First-principles data

compound & symmetry & system & functional & remark & result & experimental value \\
\hline
HfMn6Sn6 & P6/mmm & - & r²SCAN & - & site magnetic moment (max.) 3.59 μB; Js 0.00 T; absolute value of the spin polarization at EF 0.00 %; lowest energy among non-FM spin configurations, referenced to FM -29.7 meV per magnetic atom & ordered moment = 2.18 μB (powder, for Mn, 2 K, neutron diffraction) \\
HfNi3 & No. 166 & conduction-band electrons & r2SCAN+SOC & The undoped crystal's own electrons and holes change the coefficient by 10 μV/K or more up to 10²¹ per cm³ at 300 K, up to 10²¹ at 600 K and up to 10²¹ at 900 K, and the second set's often at heavier doping and lower temperature too. Those values hang on the overlap, and on giving electrons and holes the same relaxation time. HSE06 gives these bands no gap & maximum S²σ/τ at 300 K 3.0 ×10¹⁰ W/(m K² s); maximum S²σ/τ at 600 K 3.7 ×10¹⁰ W/(m K² s); maximum S²σ/τ at 900 K 1.7 ×10¹⁰ W/(m K² s) & - \\
Zr2WPt & No. 123 & - & r²SCAN & - & unscreened Drude plasma frequency ħω_p 4.79 eV; lowest principal unscreened plasma frequency 4.14 eV; lowest-energy plasmon 12.78 eV; total solar absorptance of an opaque surface 39 %; light transmittance τv of a 10 nm layer 14 %; spectral width of the hyperbolic regime 0.00 eV & - \\
Pd3Zn3Al & R-3m & - & r²SCAN & - & CIE L* 89; colour parameter a* -3; colour coordinate b* 21; CIE 1976 a,b chroma 21 & - \\
LaRu4B4 & No. 86 & - & r²SCAN & - & La 5d projected DOS at the Fermi level (states/eV per La atom) 0.33; La 4f projected DOS at the Fermi level (states/eV per La atom) 0.15; Ru 4d projected DOS at the Fermi level (states/eV per Ru atom) 1.18; B 2p projected DOS at the Fermi level (states/eV per B atom) 0.22 & - \\
Hf3IrAu2Al3 & No. 157 & neutral hafnium on the gold site, supercell of 27 atoms & LDA & - & density of states N(E) averaged over approximately EF ± 0.4 eV 0.579 states/eV per atom & - \\
CuMoO4-III & P-1 & - & r2SCAN+U & - & frequency of the lowest-lying optical mode 105 cm^-1 & - \\
Sc2ZrPd4Si4 & No. 71 & - & r²SCAN & - & n(Si 3p) per atom summed over filled states 3.1; mean energy of the filled silicon 3p states measured from the Fermi level -3.44 eV & - \\
Co2C & Pnnm & +2.4% uniaxial strain along [100] & OFR2 & - & density of states N(E) averaged over approximately EF ± 0.2 eV 1.014 states/eV per atom; energy relative to the unstrained structure 3.300 meV/atom; stress along the uniaxial loading direction (positive for tension) 4.964 GPa & - \\
Sr2Pt5Ge3 & No. 72 & - & r²SCAN & - & plasma frequency ωp 3.18 eV; vF,rms 4.45 ×10⁵ m/s; ρλ 23.3 ×10⁻¹⁶ Ω m²; ωp,min 2.05 eV; maximum plasma energy ħω_p 4.36 eV; ρ × λ (best axis) 13.5 ×10⁻¹⁶ Ω m² & - \\
rhombohedral LaAlO3 & - & (10-14)-oriented surface, O-terminated, with LaAlO beneath & r²SCAN & - & outward relaxation of surface O atoms relative to the slab center -0.24 Å & - \\
Na3Cr2TiS6 & No. 12 & - & HSE06 & - & theoretical minimum direct band gap 2.07 eV & - \\
Ca5Ga6O14 & Cmc21 & - & r²SCAN & - & heat of formation -2.6 eV atom⁻¹ & - \\
TlBiTe2 & R-3m & at 300 K & r2SCAN+rVV10 & - & cubic-to-harmonic force ratio in percent at classical thermal displacements 26; percent 4-phonon contribution to τ⁻¹ of heat-carrying phonons 16; wave-like tunneling share of κL in percent 11 & - \\
C10H17 & No. 2 & - & HSE06+D3 & - & theoretical minimum direct band gap 3.74 eV; formation energy with respect to competing phases 77 meV/atom & - \\
MgTeO4 & No. 13 & - & r²SCAN & - & per-axis rms displacement of Mg atoms from equilibrium at 0 K 0.050 Å; per-axis rms displacement of Te atoms from equilibrium at 0 K 0.028 Å; per-axis rms displacement of O atoms from equilibrium at 0 K 0.052 Å & - \\
CdZr4(PO4)6 & No. 148 & - & r²SCAN & - & ab-plane hole mass 2.1 m0; m*h,∥c 36 m0 & - \\
Cr2TaTe6 & No. 12 & - & r2SCAN+rVV10 & - & n(Te 5p) per atom summed over filled states 4.3; mean energy of the filled tellurium 5p states measured from the Fermi level -2.67 eV & - \\
CuC10N2H8Br4 & No. 2 & - & r2SCAN+rVV10 & - & electron effective mass m* 20.00 m0 & - \\
HfZrN2 & R-3m & - & r2SCAN with the coupling to phonons & - & electronic specific heat coefficient γ calculated with r2SCAN 5.47 mJ/(mol K²) & - \\
Y3PtPd2In3 & No. 189 & (10-10)-oriented surface, 19.7 Å thick film & PBEsol & doubtful & density of states N(E) averaged over approximately EF ± 0.2 eV 0.739 states/eV per atom & - \\
Co2IrPd6Pt & No. 123 & interstitial hydrogen & r²SCAN & - & binding energy Eb of one inserted H atom 0.26 eV; relaxation volume of one H interstitial 2.6 Å^3; decrease in total magnetic moment on adding one H atom 1.38 μB & - \\
Bi2OF4 & C2/c & electrons & r2SCAN+SOC & - & Seebeck coefficient at 300 K and a carrier concentration of 1e+18 cm⁻³ -626 μV K⁻¹; Seebeck coefficient at 300 K and a carrier concentration of 1e+19 cm⁻³ -428 μV K⁻¹; Seebeck coefficient at 300 K and a carrier concentration of 1e+20 cm⁻³ -236 μV K⁻¹; Seebeck coefficient at 300 K and a carrier concentration of 1e+21 cm⁻³ -72 μV K⁻¹ & - \\
NiReF6 & No. 148 & - & r2SCAN+U & - & effective density of states at the valence band edge at 300 K 2e+21 per cm³; E(VB) − E(VB−1) in the spin channel of the valence-band maximum 0.00 eV; energy distance to the opposite-spin VBM 2.69 eV & - \\